* B2 NiAl [Pm-3m]: r2SCAN electron phonon coupling lambda 0.27, three lowest branches share of lambda 82 %, superconducting temperature 0.00 K, superconducting temperature anisotropic 0.00 K, Sommerfeld coefficient with phonon enhancement 2.4 mJ/(K² mol of formula units), states of both spins at Fermi level 0.39 per eV per atom
* MoV2S6 [C2/m, no. 12]: r2SCAN (remark: The state that began with all its spins parallel has moments of quite other sizes, and lies 10 meV per spin above this order in r2SCAN+rVV10, which is far less than in the model. So its spins don't follow the model, and none of these values can be relied on) mean field temperature 188 K, magnon bandwidth 306 meV
* Ag2GaBSe4 [I-4]: HSE06 calculated band gap 1.9 eV
* Zr2NaPTe2 [R-3m, no. 166]: PBEsol lowest optical phonon at the zone centre (negative if imaginary) 79.71 cm⁻¹
* 6H-Ru2GdBa3O9: r2SCAN bulk modulus 126 GPa
* Zr4TiFe5 [P4/mmm]: r2SCAN reflectance (450 nm) 49 %, reflectance (550 nm) 50 %, reflectance (633 nm) 49 %, reflectance (650 nm) 50 %
* FeO [C2/c], interstitial O: r2SCAN+U volume that one added O atom takes up 12.7 Å³, change of the cell's net moment with one O atom added 2 μB, size of the change of volume on adding one O atom 12.71 Å³
* ordered In0.2Al0.8Sb [Cm, no. 8]: r2SCAN static dielectric constant 12
* YMgIn [P63/mmc]: r2SCAN mean Bader charge (Y) 1.39 e, mean Bader charge (Mg) 1.21 e, mean Bader charge (In) -2.60 e
* FePd2Ni [P2/m], at 4 GPa: PBEsol net magnetic moment 1.1 μB per atom
* Be5LiNOF12 [P1, no. 1]: HSE06 calculated band gap 4.6 eV
* SnHgK2Se4 [I-42m, no. 121]: PET-MAD-S 1.6 (machine-learned potential) volume 29 Å³ per atom [observed: volume 28.27 Å³/atom (diffraction)]
* ZrCoZn4 [Pmma]: r2SCAN formation energy -0.2 eV per atom
* Ru3V2Nb [Pmma, no. 51]: r2SCAN quadrupole coupling size (V) 1.25 MHz, highest NQR line (V) 0.250 MHz
* Sc6Mg5Bi [Cmmm]: r2SCAN states at the Fermi level per eV per atom of its element (Sc 3d) 1.18, states at the Fermi level per eV per atom of its element (Bi 6s) 0.006, states at the Fermi level per eV per atom of its element (Bi 6p) 0.12
* BaCF [C2/m, no. 12]: r2SCAN highest phonon frequency 1908 cm-1, mean phonon frequency 268 cm-1, Debye temperature of the mean phonon frequency 514 K, widest phonon gap 1574 cm-1, zero point energy 49.8 meV/atom, isochoric specific heat at 298 K 0.393 J/(g K)
* NpCu2Cs3Br9 [C2/m, no. 12]: r2SCAN+rVV10 net magnetic moment 0.0 μB per atom
* elpasolite LuNaCs2Cl6: r2SCAN+rVV10 energy above hull 0.0 meV/atom, cohesive energy 4.04 eV/atom, density 3.83 g/cm³
* Mg2HgZn2Se5 [C2], temperature: 300, grain: 20, mass of: Hg, mass: 65.4: Boltzmann equation in r2SCAN, with Hg's mass set to 65.4 mean lattice thermal conductivity at 300 K by the Boltzmann equation in r2SCAN, with one element's mass changed 4.34 W/(m K), lattice thermal conductivity in its best direction at 300 K by the Boltzmann equation in r2SCAN, with one element's mass changed 4.70 W/(m K), lattice thermal conductivity in its worst direction at 300 K by the Boltzmann equation in r2SCAN, with one element's mass changed 4.04 W/(m K), ratio of the best direction's lattice thermal conductivity to the worst's at 300 K by the Boltzmann equation in r2SCAN, with one element's mass changed 1.16, mean lattice thermal conductivity with one isotope of each element at 300 K by the Boltzmann equation in r2SCAN, with one element's mass changed 4.41 W/(m K), mean width of the phonons, as a share of their frequency, at 300 K by the Boltzmann equation in r2SCAN, with one element's mass changed 1.43 %
* PtPb2O6 [P42/mnm, no. 136], temperature: 300: HSE06 lattice thermal conductivity in its best direction at 300 K by the Boltzmann equation in HSE06 11.47 W/(m K), mean lattice thermal conductivity with one isotope of each element at 300 K by the Boltzmann equation in HSE06 11.36 W/(m K), share of the heat-carrying phonons' scattering that is by four-phonon collisions at 300 K by the Boltzmann equation in HSE06 10.7 %, free path beyond which half of the heat is carried at 300 K by the Boltzmann equation in HSE06 36.6 nm, lattice thermal conductivity along a at 300 K by the Boltzmann equation in HSE06 11.47 W/(m K), lattice thermal conductivity along b at 300 K by the Boltzmann equation in HSE06 11.47 W/(m K)
* Na2AgAcCl6 [R3]: r2SCAN+rVV10 shifted to the HSE06 gap refractive index at 589 nm (across c) 1.74, refractive index at 589 nm (along c) 1.73
* La2SrSe3 [P-3m1, no. 164]: MS0 density of states within about 0.2 eV of the Fermi level 0.345 states/eV per atom
* Zn2Hg3Cu10Pb5S20 [C2, no. 5]: r2SCAN shear modulus 22 GPa, Young's modulus 59 GPa
* HfSrO3 [R-3, no. 148]: r2SCAN volume 15 Å³ per atom